At the r²SCAN level, TcO3 [P4/nmm] shows a formation energy of -1.45 eV per atom. At the r²SCAN level, Gd4Fe9Co5 [R-3m] shows a maximum local magnetic moment of 7.51 Bohr magnetons, a saturation magnetisation μ_0M_s of 0.00 T, a Fermi-level spin polarization magnitude of 43 % and an energy of the lowest non-ferromagnetic order relative to the ferromagnetic state of -122 meV per magnetic atom. According to r²SCAN, BaPdP [P6_3/mmc] has a formation energy of -1.07 eV per atom. According to GGA-PBE, the (10-10) surface plane of AlN (8.1 Å thick) has a nearest-neighbor distance averaged over all atoms of 1.830 Å, a film thickness measured between the outermost atomic centers of 6.225 Å and a min. internuclear distance of 1.774 Å. At the r²SCAN level, elpasolite Rb2KGaF6 [Fm-3m] shows a centroid of the occupied Rb p-projected density of states of -7.02 eV and a F p-band minimum minus Rb p-band maximum of 4.22 eV. According to r²SCAN, Tl2Hg3Te4 [C2/c] has a volume of 34.0 Å^3/atom. In the lab, it shows a volume of 31.42 Å³/atom (293 K, diffraction). At the at 0 K, r2SCAN+rVV10 level, GaP shows a max. clamped EO coefficient r_ij of 1.55 pm/V, a maximum clamped electro-optic figure of merit n³r of 44.0 pm/V and a maximum clamped EO figure of merit n³r/ε_r (ε_r in the field direction) of 3.89 pm/V. At the vdW-DF-cx level, AgBr [P4/nmm] shows a formation energy of -0.24 eV per atom. As measured, AgBr (cubic, Fm-3m) has a formation enthalpy of -99.5 kJ/mol, or -0.516 eV/atom (293 K). At the r²SCAN level, the (10-10) surface plane of MoN [P6_3/mmc] (7.4 Å thick) shows an electronic density of states near the Fermi level (within about 0.2 eV) of 0.558 states/eV per atom. According to HSE, CaGa2N2 [P6_3/mmc] has a HSE06 Fermi surface complexity factor for electrons of 1.0, an n-type DOS effective mass m_d* at the HSE06 level of 0.21 m_e, a m_e* (HSE06, lightest direction) of 0.17 m_e, a m_e* (HSE06, heaviest direction) of 0.25 m_e, a smallest HSE06-calculated vertical energy difference between the electron band and the next band near the CB edge of 1.13 eV and an assured Fermi surface complexity factor for electrons from HSE06 of 1.0. According to r2SCAN+rVV10, BiSnTe [P3m1] has a width of the photon-energy range with indefinite permittivity of 0.00 eV, a C* of 3, a L* value of 96, a color coordinate a* of 1, a CIELAB b* of 3 and a minimum plasma energy over polarizations of 8.43 eV. According to r²SCAN, Mn3GaAs2 [Cmcm] has a mass density of 6.43 g cm⁻³, an energy of cohesion of 3.35 eV per atom and a DOS at the Fermi level of 0.255 per eV per atom. At the Quantum ESPRESSO (PBE) level, 20 µm of 3C-SiC, doped to 4e15 cm⁻³ (remark: an upper limit) shows a log₁₀ J_tun at breakdown of -20 A/cm². According to GGA-PBE, Rb2CuMnCl6 [P4_2/mnm] has a maximum local magnetic moment of 3.69 Bohr magnetons, a saturation magnetisation μ_0M_s of 0.18 T and an energy of the lowest non-ferromagnetic order relative to the ferromagnetic state of 5.9 meV per magnetic atom. At the SevenNet-0 (machine-learned potential) level, Tl2SiF6 [Fm-3m] shows a volume of 18.0 Å^3/atom. At the PBE+D3(BJ) level, MoSSe [P-6m2] shows a volume of 18.4 Å^3/atom. According to MS2, B2NP [P-4m2] (biaxially strained by -1.5% in the (001) plane, cell otherwise fixed) (remark: doubtful) has an electron band mass of 0.34 m_e. According to r²SCAN, EuSi(PO4)2 [P-4] has a mass density of 3.55 g cm⁻³, a signed distance to the hull of all other phases (positive above) of 182 meV per atom and an energy of cohesion of 5.66 eV per atom. At the r²SCAN level, Zr5RuSb3 [P6_3/mcm] shows a formation energy of -0.72 eV per atom. According to r²SCAN, Ag2P2O7 [C2/m] has a mass density of 4.09 g cm⁻³ and an energy of cohesion of 4.45 eV per atom. At the GGA-PBE level, a neutral calcium-on-copper antisite (Ca(Cu)) (site 1 of 3) in SrCaCu10 [P6/mmm] (36-atom supercell) shows a mean outward NN displacement Δr around the defect of 0.153 Å and a maximum atomic displacement in the host lattice of 0.194 Å. At the r²SCAN level, Sr2CaPd2 [R-3] shows a width of the photon-energy range with indefinite permittivity of 0.00 eV, a C* of 6, a L* value of 75, a color coordinate a* of 4, a CIELAB b* of 5 and a minimum plasma energy over polarizations of 2.00 eV. At the GGA-PBEsol level, rutile SnO2 [P4_2/mnm] (initial symmetry Pnnm) (remark: doubtful) shows a calculated bandgap of 0.92 eV. Experimentally, it has a band gap of 3.6 eV (rutile, single crystal). At the MACE-MPA-0 (machine-learned potential) level, TaRu2Al [P4/mmm] shows a volume of 14.8 Å^3/atom. According to GGA-PBE, a neutral H interstitial in InGa2AlO6 [R3] (40-atom cell) has a maximum atomic displacement in the host lattice of 0.253 Å. At the HSE level, Ag4ZnTeO6 [P3_112] shows a volume of 14.3 Å^3/atom. At the GGA-PBE level, CuNbO3 [C2/m] shows a total magnetic moment per atom of 0.00 Bohr magnetons per atom. According to GGA-PBEsol, CsCl-type CsI [Pm-3m] has an a-axis lattice constant of 4.513 Å, a mass density of 4.694 g cm⁻³, a nearest-neighbor distance averaged over all atoms of 3.908 Å and an average distance between Cs and its 8 nearest neighbours of 3.908 Å. In experiments on CsI (Pm-3m), a = 4.567 Å (CsCl type, powder, 300 K, X-ray diffraction) and the density is 4.51 g/cm³ (298 K, unactivated). According to r²SCAN, YTh2O [P-3m1] (no spin) has a mass density of 8.91 g cm⁻³, an energy of cohesion of 6.18 eV per atom and a DOS at the Fermi level of 0.981 per eV per atom. At the r2SCAN with the coupling to phonons level, TiNbRu2 [Fm-3m] shows a Sommerfeld constant γ from r2SCAN of 19.41 mJ/(mol K²). According to r2SCAN+rVV10, SmMgN2S [P4/nmm] has a mass density of 4.52 g cm⁻³. According to r²SCAN, LuHfNbO6 [P312] has a mass density of 8.17 g cm⁻³ and an energy of cohesion of 7.13 eV per atom.